First-principles data

crystal  space group  case  functional  remark  result  experiment
C₃H₅N₅  P2₁/c  -  r2SCAN+rVV10  -  avg. Bader vol. (C) 7.2 Å³; avg. Bader vol. (H) 5.2 Å³; avg. Bader vol. (N) 12.8 Å³  -
CaAlSiN3  P21  -  DFT (r2SCAN)  without LO-TO splitting  top zone-centre optical mode 914 1/cm  -
LiHgPO4  P-421m  -  DFT (r2SCAN)  -  energy above the ground-state hull 0.0 meV per atom; atomization energy per atom 4.34 eV per atom; calculated density 5.86 g/cm³; spin-orbit-corrected formation energy per atom -1.936 eV per atom  -
Nb₄V₂Mo₃  P-3m1  -  MACE-MPA-0 (machine-learned potential)  -  softest optical mode frequency at q = 0 (negative if unstable) 120.9 1/cm  -
Ba₃MgZn  Cmcm  -  DFT (r2SCAN)  -  unscreened intraband plasma energy 2.89 eV; smallest principal Drude plasma energy ħω_p 1.95 eV; lowest plasmon energy 7.65 eV; Q_LSP (−ε′/ε″) at 633 nm 0.38; solar-weighted absorptance of an optically thick sample 42 %; T_vis of a 10 nm film 41 %  -
Ima2 Ba2In2O5(100) on P-42m AgIn5Se8(001)  -  -  r2SCAN+rVV10  -  work of separation 0.928 J/m^2; shortest distance across the interface 2.05 Å; potential step due to the interface dipole 0.219 eV  -
Ba₃RuO₆  P2₁/c  -  DFT (r2SCAN)  -  largest atom-resolved magnetic moment 1.05 Bohr magnetons; magnetisation μ_0M 0.00 T; FM stabilisation energy against the most favourable competing order -1 meV per magnetic atom  -
CdI2-type hafnium(IV) selenide  -  Ta_{Hf}  r2SCAN+rVV10 with HSE06 band edges  -  E_ZPL (hole capture, initial charge 0) 0.78 eV; relaxation energy for hole capture in charge state 0 0.22 eV; photoluminescence peak energy for radiative recombination of a valence-band hole with the defect in charge state 0 0.56 eV; 300 K emission peak width (FWHM) for capture of a VBM hole by the 0 charge state 0.25 eV  -
Cr₄Al  R-3m  -  DFT (r2SCAN)  -  largest atom-resolved magnetic moment 2.48 Bohr magnetons; magnetisation μ_0M 0.00 T; FM stabilisation energy against the most favourable competing order -300 meV per magnetic atom  -
Zr₃Pt/a-SiO₂  -  -  DFT (r2SCAN)  a learned potential made the glass  EWF 3.677 eV; metal work function after separation from the dielectric 3.295 eV; unrelaxed work of adhesion 2.985 J/m^2  -
Ba2Bi2OSe4  C2/m  -  DFT (r2SCAN)  -  calculated density 6.29 g/cm³; formation energy with respect to competing phases 32 meV per atom; atomization energy per atom 3.89 eV per atom  -
SrMn(PO4)2  C2/m  -  r2SCAN+U  -  formation energy per atom -2.62 eV per atom  -
Ti₄InSnC₂  P-6m2  on the lattice of Ti4InAlC2  DFT (r2SCAN)  -  mean distance to the closest neighbouring atom 2.320 Å; Sn-site bond length averaged over the 12 nearest neighbours 3.013 Å  -
B2 ScIr  Pm-3m  -  DFT (PBEsol)  -  volume 16.2 Å³ per atom  volume = 16.48 Å³/atom (diffraction)
MnNpCl5  C2/c  -  r2SCAN+U  -  NN Mn–Cl separation 2.38 Å; NN Np–Cl separation 2.76 Å  -
CAs₂O₅  P1  -  r2SCAN+rVV10  -  NN C–O separation 1.22 Å; NN As–O separation 1.78 Å  -
Cu3Au-type MnZn₃  -  -  hybrid DFT (HSE06)  not the ground state  net spin moment 0.93 μ_B/atom  -
MgAsSe3  R-3  -  r2SCAN+rVV10  -  effective mass of holes in the a–b plane 0.98 m₀; hole effective mass along c 2.1 m₀  -
Co₂Ir  Pnma  -  DFT (r2SCAN)  -  electron occupation of the 3d subshell per cobalt atom 7.6; centre of gravity of the occupied Co 3d states with respect to the Fermi energy -2.98 eV; electron occupation of the 5d subshell per iridium atom 8.1; centre of gravity of the occupied Ir 5d states with respect to the Fermi energy -3.51 eV  -
NaPt₂Se₃  R-3m  -  DFT (r2SCAN)  -  calculated density 7.774 g/cm³; mean distance to the closest neighbouring atom 2.571 Å; unit cell dimension a 7.401 Å; c-axis length 17.56 Å; Na-site bond length averaged over the 6 nearest neighbours 3.154 Å  -
CaMg₄Cu  Pmma  -  DFT (r2SCAN)  -  ε″ (interband, 3 eV) 3.9; ε″ (interband, 5 eV) 2.2  -
Cs₂ThCl₄Br₂  C2/m  -  DFT (PBEsol)  -  volume 34.7 Å³ per atom  -
Fe₅CoRh₂  I4/mmm  -  DFT (r2SCAN)  -  bulk modulus B 207 GPa  -
Sr₃LaV₂O₈  Amm2  -  r2SCAN+U  -  energy above the ground-state hull 0.0 meV per atom; calculated density 5.61 g/cm³  -
orthorhombic Sb₂Se₃ (100) covered by cubic InP (110), lattice match 2  -  -  r2SCAN+rVV10  -  work of separation 0.291 J/m^2; shortest distance across the interface 2.27 Å; potential step due to the interface dipole 0.206 eV  -
LiTbS₂  R-3m  -  rev-vdW-DF2  -  calculated density 4.73 g/cm³; formation energy with respect to competing phases -27 meV per atom  -
In4AlAs5  Imm2  -  DFT (r2SCAN)  -  m_e* 0.04 m₀  -
HgGaSbTe  R3m  -  r2SCAN + SOC  The undoped crystal's own electrons and holes change the coefficient by 10 μV/K or more up to 10¹⁸ per cm³ at 300 K, up to 10¹⁹ at 600 K and up to 10²⁰ at 900 K, and the second set's often at heavier doping and lower temperature too. Those values, of which some even have their sign reversed, hang on the gap, and on giving electrons and holes the same relaxation time. r2SCAN can close a real gap. HSE06 gives these bands a gap of 0.01 eV  intrinsic σ/τ at 300 K 0.42 ×10¹⁸ per Ω m s; intrinsic σ/τ at 600 K 1.3 ×10¹⁸ per Ω m s; intrinsic σ/τ at 900 K 2.8 ×10¹⁸ per Ω m s  -
NbAu₄Ag  P4/mmm  V_{Ag}×, 24-atom cell, from the pure elements  SCAN  doubtful: it includes the strain energy of another functional's geometry  E_form 0.86 eV  -
CdHgZn₄S₆  P3m1  -  Stillinger-Weber (force field)  -  G_H 30.17 GPa; E_Hill 80.76 GPa; C11 131.5 GPa; C12 61.52 GPa; C13 59.02 GPa; C33 128.3 GPa  -
barium copper sulfide fluoride  P4/nmm  -  DFT (r2SCAN)  -  Ba root mean square displacement (1D RMSD) at 298 K 0.092 Å; Cu root mean square displacement (1D RMSD) at 298 K 0.157 Å; S root mean square displacement (1D RMSD) at 298 K 0.103 Å; F root mean square displacement (1D RMSD) at 298 K 0.107 Å  -
calcium indium sulfide  Imma  -  DFT (r2SCAN)  -  splitting of the top two valence bands 0.21 eV  -